| Crystal | Symmetry | System | experiment | Theory | Remark | Result |
|---|---|---|---|---|---|---|
| Mo3K2O10 | C2/c | - | volume 16.02 Å³/atom (diffraction) | r2SCAN+rVV10 | - | mean atomic volume 16 Å³/atom |
| Ca2Pt2Al | C2/c | wavelength: 633, thickness: 10 | - | PBEsol | - | lowest plasma energy Ep over electric-field directions 1.98 eV; optical reflectivity at a wavelength of 633 nm 57 %; localized surface plasmon resonance quality factor −ε1/ε2 at 633 nm 0.09; L* value 79; CIELAB red–green component -2; b* (yellowness/blueness) 8 |
| In2BAsSb2 | I-4m2 | - | - | PBEsol | - | density of states N(E) averaged over approximately EF ± 0.2 eV 0.120 states/eV per atom; Hill-averaged shear modulus GH 25.79 GPa; Young's modulus E in the Hill approximation 67.65 GPa; second-order elastic constant C11 87.85 GPa; second-order elastic constant C12 42.06 GPa; second-order elastic constant C13 45.42 GPa |
| MoNbCN | P3m1 | - | - | PET-OMat-S (machine-learned potential) | - | lowest optical phonon frequency at Γ (imaginary shown as negative) 144.0 cm-1 |
| HgBe3Te4 | P-43m | - | - | WC | doubtful: it includes the strain energy of another functional's geometry | energy of mixing ΔE_mix (reference states: HgTe and BeTe, both in space group F-43m) 57.59 meV/atom |
| GeSiO4 | I41md | (110) surface, 8.6 Å film | - | PBE | - | surface ionization energy 8.4 eV |
| W3MgH5 | R3m | - | - | r2SCAN | - | formation energy from the elements 0.1 eV/atom |
| BiGdSr | I4/mmm | - | - | r2SCAN+rVV10 | - | formation energy from the elements -0.9 eV/atom |
| CrAgCs2Cl6 | P-3m1 | - | - | r2SCAN+rVV10 | - | calculated minimum direct energy gap 1.96 eV |
| Ba6AgInN2 | Cm | - | - | r2SCAN | - | D_calc 5.00 g/cm³; atomization energy per atom 3.23 eV/atom; DOS at the Fermi level 0.524 per eV per atom |
| CoCsS2 | C2/c | - | - | r2SCAN | - | mean atomic volume 29 Å³/atom |
| hexagonal BaVS3 | P63/mmc | - | density 4.28 g/cm³ (hexagonal, X-ray diffraction) | PBE | - | D_calc 4.22 g/cm³; formation energy with respect to competing phases 14 meV/atom; atomization energy per atom 4.68 eV/atom; DOS at the Fermi level 0.77 per eV per atom |
| AlAg | I4_1/amd | - | - | rev-vdW-DF2 | - | density of states N(E) averaged over approximately EF ± 0.2 eV 0.348 states/eV per atom; Fermi-surface average of vF 10.53 10⁵ m/s |
| orthorhombic tridymite (SiO2) | C222_1 | (110) facet, 4.4 Å thick film | SiO2 (amorphous): surface ionisation energy 9.4 eV | HSE06@PBE | - | surface ionization energy 9.7 eV |
| IrNaK2F6 | Fm-3m | - | - | r2SCAN+rVV10 | - | formation energy from the elements -2.6 eV/atom |
| SnTiPb2O6 | P4mm | +1.2% (110) biaxial strain | - | PBEsol | - | mean atomic volume 13 Å³/atom |